Simulation summary

Experimentally, unstrained MnCo2Ge (Fm-3m) has an ordered moment of 3.25 μB (for Mn, XMCD). At the HSE06 level, MnCo2Ge (Fm-3m) (+1.6% biaxial strain in the (001) plane) shows an electronic density of states near the Fermi level (within about 0.2 eV) of 0.430 states/eV per atom, a spin polarisation of the electronic states near the Fermi level of -22.45 % and a largest single-site spin moment (m_max) of 3.626 μ_B.
At the r²SCAN level, rhombohedral Sc2SeS (R3m) shows an electronic density of states near the Fermi level (within about 0.2 eV) of 0.194 states/eV per atom and an average v_F of 2.725 10⁵ m/s.
At the LDA level, rhombohedral In3GaBi4 (R-3m) shows an electronic density of states near the Fermi level (within about 0.2 eV) of 0.657 states/eV per atom.
At the r²SCAN level, tetragonal AuCu2Zn (P4/mmm) shows an electronic density of states near the Fermi level (within about 0.2 eV) of 0.288 states/eV per atom and an average v_F of 10.55 10⁵ m/s.